| Crystal | Symmetry | Case | experimental value | Functional | Remark | Result |
|---|---|---|---|---|---|---|
| YHfAg4 | P4/mmm | - | - | r2SCAN | - | sizes of spin moments (with spin-orbit coupling, Hf) 0.17 μB |
| monoclinic AgCuCrF6 | C2/c | - | - | r2SCAN+U | - | nearest neighbours (Cr–F) 1.90 Å; nearest neighbours (Cu–F) 1.91 Å; nearest neighbours (Ag–F) 2.41 Å |
| Pr2O2Se | P-3m1 | - | - | r2SCAN | - | field gradient Vzz (O) -1.53 ×10²¹ V/m²; field gradient's asymmetry (O) 0.00; quadrupole coupling size (O) 0.950 MHz; highest NQR line (O) 0.285 MHz; field gradient Vzz (Se) 4.39 ×10²¹ V/m²; field gradient's asymmetry (Se) 0.00 |
| spinel zinc thiochromite | Fd-3m | - | saturation moment per atom = 0.8571 μB (single crystal, in a saturating field, 1.5 K, pulsed-field magnetisation) | LDA | in its own antiferromagnetic order | net magnetic moment 0.00 μB per atom |
| CdAt2 | R-3m | sheet, 4 layers | - | rVV10 | - | surface ionization energy 5.84 eV |
| double perovskite Ca2CrMoO6 | - | - | - | r2SCAN+U | - | log moment slope with log volume 0.32; hydrostatic bulk modulus 183 GPa |
| rhombohedral Fe3Ir3Si2 | R3m | - | - | r2SCAN | - | resistivity times mean free path along worst axis 24.3 ×10⁻¹⁶ Ω m²; spin polarisation of current 87 % |
| Ca2AuP | R3m | on the lattice of Ba2AuP | - | optB88-vdW | - | calculated band gap 1.19 eV |
| orthorhombic FeCrO2Cl2 | Pmm2 | - | - | r2SCAN+U+rVV10 | - | mean Bader basin volume (Fe) 8.2 Å³; mean Bader basin volume (Cr) 8.3 Å³; mean Bader basin volume (O) 12.1 Å³; mean Bader basin volume (Cl) 28.0 Å³ |
| monoclinic Bi2LuO4F | C2/m | - | - | SevenNet-l3i5 (machine-learned potential) | - | lowest optical phonon at the zone centre (negative if imaginary) 53.63 cm⁻¹ |
| orthorhombic FeIr5Al6 | Cmmm | - | - | r2SCAN | - | formation energy -0.93 eV per atom |
| trigonal Sc2Ru4Al3 | P-3m1 | - | - | r2SCAN | - | permittivity at 633 nm (ε1) 1.7; permittivity at 633 nm (ε2) 25 |
| monoclinic ZrSn(PO4)2 | C2/m | Sn 3d5/2 level | - | HSE06 | - | binding energy from the valence band top 482.77 eV |
| C13H11N3O2Os | P-1 | - | - | r2SCAN+rVV10 shifted to the HSE06 gap | - | refractive index at 589 nm (at 25° from a) 1.74; refractive index at 589 nm (at 21° from b) 2.12; refractive index at 589 nm (at 18° from c) 2.26 |
| cubic In4GeSe4 | Pa-3 | Zn interstitial | - | a hydrogen-like model (on r2SCAN's band mass) | a hydrogen-like estimate | defect's donor level, below the conduction-band bottom 0.01 eV; defect's deepest level, from the nearer band edge 0.04 eV |
| tetragonal ScAg6Si2 | P4/mmm | - | - | r2SCAN | - | mean Bader charge (Sc) 1.61 e; mean Bader charge (Ag) -0.14 e; mean Bader charge (Si) -0.39 e |
| tetragonal Ag7Cu | I4/mmm | neutral antisite Cu on the Ag sublattice (next to 8 Ag and 4 Cu), periodic cell with 32 atoms | - | WC | - | density of states within about 0.4 eV of the Fermi level 0.279 states/eV per atom |
| monoclinic PdPt8Al2 | C2/m | - | - | r2SCAN | - | interband ε2 (3 eV) 12; interband ε2 (5 eV) 5.4 |
| Ca6Pb2NH | Fm-3m | - | - | r2SCAN | - | mean electron effective mass 0.23 electron masses |
| Ba6P2SBr2 | C2/m | - | - | r2SCAN+rVV10 | - | electrons outside the atoms per formula unit 0.39 |
| L21 TmCu2In | - | - | - | r2SCAN | - | nearest neighbours (Cu–In) 2.82 Å; nearest neighbours (Tm–Cu) 2.82 Å |
| trigonal Y2HfN3 | P-3m1 | (11-20) surface, film thickness 10.0 Å | - | HSE06 | - | density of states within about 0.2 eV of the Fermi level 0.336 states/eV per atom |
| alpha-Zn3P2 | P42/nmc | - | formation enthalpy = -159 kJ/mol, or -0.3296 eV/atom (298 K, relative to white phosphorus) | HSEsol | - | formation energy -0.26 eV per atom |
| La3Rh4Zn7 | C2/m | - | - | r2SCAN | - | states at the Fermi level 0.45 per eV per atom |